Q: What does r²SCAN give for YMnAl5 [#123]?
A: The E_form is -0.3 eV/atom.

Q: What does DFT-LDA give for KGaO2 [P63/mmc]?
A: The calculated E_gap is 3.6 eV.

Q: What does r²SCAN give for skutterudite Sn3Ir2Se3 [#148]?
A: The stiffness coefficient c11 is 179 GPa, the stiffness coefficient c12 is 60.0 GPa, the stiffness coefficient c13 is 69.8 GPa, the stiffness coefficient c33 is 181 GPa, the stiffness coefficient c44 is 68.0 GPa and the stiffness coefficient c14 is 10.9 GPa.

In the lab, GaAs (F-43m) shows a volume of 22.59 Å³/atom (diffraction).
Task: estimate the GGA-PBEsol result for WZ gallium arsenide.
Answer: volume 23 Å³ per atom

Task: estimate the r²SCAN result for Y4Ir7Ga6 [#229].
Answer: optical dielectric constant (real part, 633 nm) 7.9 and ε″(633 nm) 15

Q: What does r2SCAN+rVV10 give for Fr2OsO3 [#194]?
A: The average volume of francium atoms by Bader partitioning is 42.9 Å^3, the average volume of osmium atoms by Bader partitioning is 28.8 Å^3 and the average volume of oxygen atoms by Bader partitioning is 18.9 Å^3.

Q: What does r²SCAN give for Pd5Ge [#12]?
A: The min. optical phonon freq. at Γ (imag. as negative) is 67.10 1/cm.

Task: estimate the r²SCAN result for ZrW2N4 [#162].
Answer: calculated E_gap 0.0 eV